Tb2GeB2O8 (Pbcn, Z = 4, 293 K, diffraction) by measurement -> cell volume V 551 Å³
Sm3S4 (I-43d, Z = 4, diffraction) by measurement -> cell volume V 627.2 Å³
P2PbAu2 (Cmcm, 20 atoms per cell, diffraction) by measurement -> cell volume V 412.9 Å³
Gd2O3 (Ia-3, 80 atoms per cell) by measurement -> cell volume V 1264 Å³
ZrRuP (P-62m, Z = 3, powder X-ray diffraction) by measurement -> cell volume V 136.5 Å³
Sr9Ni7O21 (trigonal, face-sharing chains, R-3c, hexagonal axes, Z = 6, 300 K, hexagonal setting, powder XRD) by measurement -> cell volume V 2786 Å³
LaPb3 (Pm-3m, 4 atoms per cell) by measurement -> cell volume V 117.9 Å³
ZnFe2O4 (franklinite, spinel, Fd-3m, 56 atoms per cell) by measurement -> cell volume V 599.1 Å³
K2ReH9 (hexagonal, P-62m, 36 atoms per cell) by measurement -> cell volume V 440.3 Å³
BaFe2Se4O12 (P2/c, 38 atoms per cell, diffraction) by measurement -> cell volume V 557 Å³
KHgF3 (Cmmm, 10 atoms per cell, diffraction) by measurement -> cell volume V 171.5 Å³
Nb3Al (Cr3Si type, Pm-3n, Z = 2) by measurement -> cell volume V 139.2 Å³
TbMn6Ge6 (P6/mmm, Z = 1) by measurement -> cell volume V 193.7 Å³
Mg2Nd3Sb3O14 (tripod kagome, rhombohedral pyrochlore derivative, R-3m, hexagonal axes, Z = 3, 300 K, hexagonal setting, powder XRD) by measurement -> cell volume V 840.7 Å³
Nd2Ir2O7 (Fd-3m, Z = 8, 295 K, powder XRD) by measurement -> cell volume V 1117 Å³
LaInO3 (Pnma, Z = 4, 295 K, diffraction) by measurement -> cell volume V 279.3 Å³